Computed values

ordered Mg₀.₇₅Cd₀.₂₅Se (P4̄3m, no. 215) was studied in PBEsol, where its wavenumber of the lowest-lying optical phonon at the Brillouin zone centre (negative if imaginary) equals 56.05 cm-1, its κl,avg (300 K) equals 7.101 W/m·K and its direction-averaged lattice contribution to the thermal conductivity at 300 K with every element isotopically pure equals 7.355 W/m·K. Within bond-order (force field), ordered Zn₀.₇₅Cd₀.₂₅Te (P4̄3m, no. 215) is found to have a cell volume per atom of 29.0 Å³/atom. Within r²SCAN, Li₃Ga₇ (R3̄m, no. 166) is found to have a D_calc of 4.82 g cm⁻³, an energy above the lowest-energy combination of other phases of 27 meV atom⁻¹, a cohesive energy per atom of 2.70 eV atom⁻¹ and a DOS at the Fermi level of 0.37 per eV per atom. A sheet of Janus SnSSe (P3m1) (4 layers) was studied in LDA, where its cleavage energy Ecl equals 0.20 J m-2. Pb2IBr2Cl (Pmn21) was studied in r2SCAN+rVV10, where its ΔEf equals -1.07 eV atom⁻¹. Within r2SCAN+D3(BJ), a sheet of NaTiWO4 (P3m1) (1 layer) is found to have a cleavage energy Ecl of 0.66 J m-2. ordered InP₀.₅Sb₀.₅ (P3m1, no. 156) (lattice fixed to that of In₂AsSb) was studied in r²SCAN, where its mean nearest-neighbor separation equals 2.675 Å and its P-site bond length averaged over the 4 nearest neighbours equals 2.671 Å. Within PBE, TbMg7 (R-3m) is found to have a D_calc of 2.87 g cm⁻³, an energy above the lowest-energy combination of other phases of 16 meV atom⁻¹ and a DOS at the Fermi level of 0.45 per eV per atom. CdAl₂O₄ (I4̄, no. 82) was studied in r²SCAN, where its ΔEf equals -2.66 eV atom⁻¹. Measurements on CdAl2O4 (Fd-3m) find a formation enthalpy of -1917 kJ/mol (298 K, Kubaschewski's thermochemical tables). KGeOsO₅ (C2/c, no. 15) was studied in r²SCAN, where its D_calc equals 6.01 g cm⁻³ and its cohesive energy per atom equals 4.90 eV atom⁻¹. Within r2SCAN+U, NaLiFe₂O₄ (Imma, no. 74) (remark: the magnetic order is undecided) is found to have a net magnetization of 1.25 μ_B/atom. fluorite-type LaH₂ ((001) in-plane biaxial strain of +1%) was studied in LDA, where its wavenumber of the lowest-lying optical phonon at the Brillouin zone centre (negative if imaginary) equals 848.2 cm-1. Within r2SCAN+rVV10, K₂Ga₂As₂O₇ (R3̄m, no. 166) is found to have a D_calc of 3.54 g cm⁻³, an energy above the lowest-energy combination of other phases of 27 meV atom⁻¹ and a cohesive energy per atom of 4.46 eV atom⁻¹. InSbTe₃ (R3m, no. 160) was studied in r2SCAN+rVV10, where its cell volume per atom equals 32.1 Å³/atom. Within PET-MAD, harmonic, on a structure that the potential relaxed and DFT didn't, Pt₄Zn₃Al (I4/mmm, no. 139) is found to have a lowest zone-center optical phonon frequency (MLIP, imaginary shown as negative) of 34 cm-1, a ML-potential frequency of the top Gamma-point phonon excluding the LO shift of 262 cm-1, a MLIP-predicted frequency of the softest cell-doubling mode (negative for an unstable mode) of 47 cm-1, a most negative phonon frequency (MLIP, 0 if no imaginary modes) of 0 cm-1, a MLIP maximum phonon frequency of 303 cm-1 and a ⟨ωph⟩ (ML potential) of 146 cm-1. Within r²SCAN, AcMnSi (P63/mmc) is found to have a cell volume per atom of 25.4 Å³/atom. Within r²SCAN, K₄MgCdO₄ (I222, no. 23) is found to have an electronic part of the relative permittivity at the r²SCAN level of 3.03. Within PBEsol, GaBP2 (P-4m2) (remark: without LO-TO splitting) is found to have a highest phonon wavenumber at q = 0 (without LO–TO splitting) of 677 cm-1. RbPtTl₄Se₂ (P4/mmm, no. 123) was studied in PBEsol, where its cell volume per atom equals 29.5 Å³/atom. rhombohedral Sb (R3̄m, no. 166) ((101̄0) in-plane biaxial strain of +2%) was studied in PBE, where its cell volume per atom equals 33.4 Å³/atom. As measured, unstrained Sb (R-3m) has a volume of 29.96 Å³/atom (4 K, diffraction). Within r²SCAN, Y4NiCu3Si4 (P63/mmc) is found to have a net magnetization of 0.00 μ_B/atom. L21 TiCu₂Al was studied in PBEsol, where its DOS near EF (about ±0.2 eV) equals 0.420 states/eV per atom, its mean carrier speed at the Fermi energy equals 5.023 10⁵ m/s, its Hill-averaged shear modulus GH equals 64.19 GPa, its E_VRH equals 168.3 GPa, its elastic stiffness coefficient c11 equals 186.4 GPa and its elastic stiffness coefficient c12 equals 129.3 GPa. Hg₃Au₂S₄ (P4̄2c, no. 112) was studied in r2SCAN+rVV10, where its calculated energy band gap equals 1.12 eV. Within r2SCAN+rVV10, LaPtSi (I4₁md, no. 109) is found to have a cell volume per atom of 22.0 Å³/atom. Sr₂SeCl₂ (P3̄m1, no. 164) was studied in PBE, where its ΔEf equals -2.33 eV atom⁻¹. Within LDA, Rb₂IF (P4/mmm, no. 123) is found to have a cell volume per atom of 36.7 Å³/atom. Ca2Si (Fm-3m) was studied in r2SCAN+rVV10, where its D_calc equals 1.98 g cm⁻³, its energy above the lowest-energy combination of other phases equals 10 meV atom⁻¹ and its cohesive energy per atom equals 3.63 eV atom⁻¹. Experiment gives Ca2Si (Pnma) a density of 2.12 g/cm³ (X-ray). Within PBEsol, Pd is found to have a Poisson's ratio (Voigt–Reuss–Hill average) of 0.384, a longitudinal wave velocity of the polycrystalline aggregate of 4.750 km s⁻¹, a transverse elastic wave velocity in the polycrystal of 2.061 km s⁻¹ and a Debye temperature ΘD from the average sound velocity of 284.0 K. When it is measured, the Poisson's ratio is 0.39 (fcc), the longitudinal speed of sound is 4.64 km/s (cubic, 0 K), the transverse speed of sound is 1900 m/s (fcc) and the Debye temperature is 275 K (fcc, calorimetric, approximate). Within r2SCAN, averaged at 300 K, TlSn₄SbO₁₂ (P2₁2₁2, no. 18) is found to have an avg. mh* of 6.75 m₀. cubic K₂LiAlF₆ (Fm3̄m, no. 225) was studied in r²SCAN, where its D_calc equals 3.15 g cm⁻³, its energy above the lowest-energy combination of other phases equals -42 meV atom⁻¹ and its cohesive energy per atom equals 4.71 eV atom⁻¹. Measurements on K2LiAlF6 (high-temperature form, P3m1) find a density of 2.998 g/cm³ (single crystal, X-ray density, X-ray diffraction). Within r2SCAN+rVV10, K₂UTe₃ (C2/m, no. 12) is found to have a D_calc of 5.18 g cm⁻³, an energy above the lowest-energy combination of other phases of -48 meV atom⁻¹ and a cohesive energy per atom of 3.79 eV atom⁻¹. Within r2SCAN+U, Cs₂FeSnF₆ (Immm, no. 71) is found to have a calculated energy band gap of 3.24 eV.